Simulation summary

When Cu2MgPd3 (#164) is calculated with HSE06, the energy of formation is -0.30 eV per atom. We ran r2SCAN on MnPt6Al (P4/mmm) and found that its volume is 14.8 Å³ per atom. We ran r2SCAN+rVV10 on potassium pentasulfide (#19) and found that its electron mass (along c) is 1.0 m_e, its electron mass (along a) is 2.0 m_e and its electron mass (along b) is 2.7 m_e. When NiO8S2Sr (#148) is calculated with r2SCAN+U, the vibrational free energy (50 K) is 91 meV/atom, the vibrational free energy (100 K) is 89 meV/atom, the vibrational free energy (200 K) is 80 meV/atom, the vibrational free energy (298 K) is 65 meV/atom, the vibrational free energy (600 K) is -14 meV/atom and the vibrational free energy (1000 K) is -169 meV/atom. When C26H10N4O4 (#2) is calculated with r2SCAN+rVV10 (remark: doubtful), the hole mass (harmonic mean over directions) is 0.823 m_e. In the lab, ErVO4 (I41/amd) shows a C33 of 313 GPa (Brillouin scattering), a C44 of 50.1 GPa (Brillouin scattering) and a C66 of 17.7 GPa (Brillouin scattering). When erbium orthovanadate (#141) is calculated with HSE06, the elastic constant C33 is 336 GPa, the elastic constant C44 is 51.7 GPa and the elastic constant C66 is 21.7 GPa. We ran r2SCAN+rVV10 with HSE06 band edges on Fm-3m CaS(100) on I-42d AgAlS2(101) and found that its valence offset (film less substrate) is 0.00 eV and its conduction offset (film less substrate) is 0.21 eV. We ran r2SCAN on AgCuO2 (I4122) and found that its energy above hull is 70 meV/atom, its cohesive energy is 3.55 eV/atom and its density is 6.74 g/cm³.